Computed values

anti-ThCr2Si2-type BiGd$_2$O$_2$, +1% uniaxial strain along [001] / HSE12 (remark: without LO-TO splitting) / top zone-centre optical mode 519 cm-1
ZrSi2C3 (Imm2) / PBEsol (remark: without LO-TO splitting) / top zone-centre optical mode 789 cm-1
CdScCsBr$_6$ (P312, trigonal) / LDA (remark: without LO-TO splitting) / top zone-centre optical mode 266 cm-1
AlW$_4$GeC$_2$ (P$\bar{6}$m2, hexagonal) / PBEsol (remark: without LO-TO splitting) / top zone-centre optical mode 625 cm-1
pure-silica chabazite (SiO2) (R-3m) / r²SCAN (remark: without LO-TO splitting) / top zone-centre optical mode 1232 cm-1 [measured: SiO2 (rutile (stishovite), P42/mnm): highest zone-centre phonon = 967 cm⁻¹ (Raman scattering)]
MgSe (R3m) / PBEsol (remark: without LO-TO splitting) / top zone-centre optical mode 308 cm-1
MoP$_2$ (C2/m, monoclinic), at 6 GPa / SevenNet-l3i5 (machine-learned potential) (remark: without LO-TO splitting) / top zone-centre optical mode 439 cm-1
MgY2SnN4 (I-42m) / HSE06 (remark: without LO-TO splitting) / top zone-centre optical mode 628 cm-1
BaNiMo₂O₈ (R3̄, #148) / r2SCAN+U (remark: without LO-TO splitting) / top zone-centre optical mode 907 cm-1
RbOsF6 (R-3m) / PBEsol (remark: without LO-TO splitting) / top zone-centre optical mode 659 cm-1
SrCaPb (Pnma) / r²SCAN (remark: without LO-TO splitting) / top zone-centre optical mode 183 cm-1
Nb2Ni (Fmmm) / PBEsol (remark: without LO-TO splitting) / top zone-centre optical mode 236 cm-1
ordered Mg$_{0.2}$Zn$_{0.8}$Se$_{0.4}$Te$_{0.6}$ (R3m, rhombohedral), +2% uniaxial strain along [1-100], other dimensions held / SevenNet-l3i5 (machine-learned potential) (remark: without LO-TO splitting) / top zone-centre optical mode 257 cm-1
Cu$_2$Te$_2$S (C2/m, monoclinic), +1.5% biaxial strain in the (001) plane / PBEsol (remark: without LO-TO splitting) / top zone-centre optical mode 292 cm-1
PbSn (R-3m) / PET-OMat-S (machine-learned potential) (remark: without LO-TO splitting) / top zone-centre optical mode 155 cm-1
Ag$_2$AsOF$_5$ (Imm2, orthorhombic) / PBEsol (remark: without LO-TO splitting) / top zone-centre optical mode 763 cm-1
FeSrOS (P2$_1$/m, monoclinic) / r²SCAN (remark: without LO-TO splitting) / top zone-centre optical mode 431 cm-1
L10 PtCo (P4/mmm, tetragonal), -2% uniaxial strain along [001] / r²SCAN (remark: without LO-TO splitting) / top zone-centre optical mode 215 cm-1
NiNb$_5$ (Cmmm, orthorhombic), at 5 GPa / r²SCAN (remark: without LO-TO splitting) / top zone-centre optical mode 260 cm-1
TiY$_2$CaO$_6$ (R3, rhombohedral) / MACE-MPA-0 (machine-learned potential) (remark: without LO-TO splitting) / top zone-centre optical mode 609 cm-1
PbGeAs2 (I-42d), on the lattice of CdGeAs2 / SevenNet-0 (machine-learned potential) (remark: without LO-TO splitting) / top zone-centre optical mode 255 cm-1
La$_6$O$_8$Se (R$\bar{3}$, rhombohedral) / r²SCAN (remark: without LO-TO splitting) / top zone-centre optical mode 474 cm-1
SnMn$_2$O$_4$ (Cmmm, orthorhombic) / r²SCAN (remark: without LO-TO splitting) / top zone-centre optical mode 567 cm-1
Cu$_7$Co (P$\bar{6}$m2, hexagonal) / SevenNet-l3i5 (machine-learned potential) (remark: without LO-TO splitting) / top zone-centre optical mode 273 cm-1